In the lab, EuS (Fm-3m) shows a C11 of 130 GPa (ultrasonic velocity) and a C12 of 11 GPa (cubic, 77 K). With HSE, we obtain for rock-salt EuS [Fm-3m] a shear modulus of a randomly oriented polycrystal of 36.4 GPa, a polycrystalline elastic modulus E of 87.9 GPa, an isotropic Poisson's ratio of 0.209, an elastic constant C11 of 121 GPa, an elastic constant C12 of 15.2 GPa and an elastic constant C13 of 15.2 GPa. Experimentally, Cr2O3 (R-3c) has a shear modulus of 129 GPa, a Young's modulus of 276 GPa (probably elevated), a Poisson's ratio of 0.266 (isotropic average of measured elastic constants), a C11 of 374 GPa (eskolaite, 298 K), a C12 of 148 GPa (eskolaite, 298 K) and a C13 of 175 GPa (single crystal). Calculations on α-Cr2O3 with LAK yield a shear modulus of a randomly oriented polycrystal of 125 GPa, a polycrystalline elastic modulus E of 316 GPa, an isotropic Poisson's ratio of 0.269, an elastic constant C11 of 378 GPa, an elastic constant C12 of 144 GPa and an elastic constant C13 of 163 GPa. With r2SCAN+rVV10, we obtain for cubic Ca4Al6WO16 [I-43m] a shear modulus of a randomly oriented polycrystal of 36.0 GPa, a polycrystalline elastic modulus E of 95.3 GPa, an isotropic Poisson's ratio of 0.323, an elastic constant C11 of 114 GPa, an elastic constant C12 of 77.3 GPa and an elastic constant C13 of 77.3 GPa. In experiments on Cr3Si (Pm-3n), the shear modulus is 137 GPa, the Young's modulus is 342 GPa (single crystal, Voigt-Reuss mean of ultrasonic elastic constants), the Poisson's ratio is 0.286, the C11 is 416 GPa and the C12 is 98.7 GPa. Calculations on cubic Cr3Si [Pm-3n] with vdW-DF-cx yield a shear modulus of a randomly oriented polycrystal of 163 GPa, a polycrystalline elastic modulus E of 405 GPa, an isotropic Poisson's ratio of 0.243, an elastic constant C11 of 512 GPa, an elastic constant C12 of 139 GPa and an elastic constant C13 of 139 GPa. As measured, Ga2O3 (C2/m) has a shear modulus of 79.9 GPa (single crystal, resonant ultrasound spectroscopy), a Young's modulus of 261 GPa (β, single crystal, thin suspended crystal, nanomechanical resonator) and a Poisson's ratio of 0.295 (β, Voigt average from measured single-crystal stiffnesses). With optB86b-vdW, we obtain for β-Ga2O3 a shear modulus of a randomly oriented polycrystal of 70.6 GPa, a polycrystalline elastic modulus E of 185 GPa, an isotropic Poisson's ratio of 0.311, an elastic constant C11 of 215 GPa, an elastic constant C12 of 112 GPa and an elastic constant C13 of 125 GPa. Experimentally, Be (P63/mmc) has a shear modulus of 147 GPa, a Young's modulus of 303 GPa (hcp), a Poisson's ratio of 0.032 (polycrystal, 295 K), a C11 of 292.3 GPa (hcp, single crystal), a C12 of 26.7 GPa (single crystal, 298 K, adiabatic) and a C13 of 14 GPa (single crystal, 298 K, adiabatic). With r2SCAN+D3, we obtain for Be [P63/mmc] a shear modulus of a randomly oriented polycrystal of 176 GPa, a polycrystalline elastic modulus E of 364 GPa, an isotropic Poisson's ratio of 0.0329, an elastic constant C11 of 346 GPa, an elastic constant C12 of 28.2 GPa and an elastic constant C13 of -0.2 GPa. In experiments on CoAl (Pm-3m), the Young's modulus is 294 GPa (B2). With GGA-PBE, we obtain for CsCl-type CoAl a shear modulus of a randomly oriented polycrystal of 119 GPa, a polycrystalline elastic modulus E of 292 GPa, an isotropic Poisson's ratio of 0.230, an elastic constant C11 of 302 GPa, an elastic constant C12 of 120 GPa and an elastic constant C13 of 120 GPa. Calculations on rock-salt BaSe with HSE06+D3 yield a shear modulus of a randomly oriented polycrystal of 24.4 GPa, a polycrystalline elastic modulus E of 61.6 GPa, an isotropic Poisson's ratio of 0.260, an elastic constant C11 of 104 GPa, an elastic constant C12 of 12.2 GPa and an elastic constant C13 of 12.2 GPa. As measured, YbP (Fm-3m) has a C11 of 270.3 GPa (NaCl structure, single crystal, Brillouin scattering) and a C12 of 150.4 GPa (NaCl structure, single crystal, Brillouin scattering). With vdW-DF-cx, we obtain for YbP [Fm-3m] a shear modulus of a randomly oriented polycrystal of 43.0 GPa, a polycrystalline elastic modulus E of 108 GPa, an isotropic Poisson's ratio of 0.250, an elastic constant C11 of 189 GPa, an elastic constant C12 of 13.1 GPa and an elastic constant C13 of 13.1 GPa. When Cu3Au (Pm-3m) is measured, the C11 is 190.7 GPa (single crystal) and the C12 is 138.3 GPa (single crystal). When Cu3Au (fcc, Fm-3m) is measured, the Young's modulus is 114.74 GPa (polycrystal). With RPBE, we obtain for L12 Cu3Au [Pm-3m] a shear modulus of a randomly oriented polycrystal of 40.9 GPa, a polycrystalline elastic modulus E of 111 GPa, an isotropic Poisson's ratio of 0.352, an elastic constant C11 of 156 GPa, an elastic constant C12 of 109 GPa and an elastic constant C13 of 109 GPa. Calculations on orthorhombic GdFeO3 [Pnma] with r2SCAN+U yield a shear modulus of a randomly oriented polycrystal of 87.8 GPa, a polycrystalline elastic modulus E of 228 GPa, an isotropic Poisson's ratio of 0.301, an elastic constant C11 of 296 GPa, an elastic constant C12 of 141 GPa and an elastic constant C13 of 145 GPa. Calculations on post-perovskite CaPtO3 with r2SCAN+rVV10 yield a shear modulus of a randomly oriented polycrystal of 82.9 GPa, a polycrystalline elastic modulus E of 215 GPa, an isotropic Poisson's ratio of 0.297, an elastic constant C11 of 382 GPa, an elastic constant C12 of 108 GPa and an elastic constant C13 of 75.2 GPa.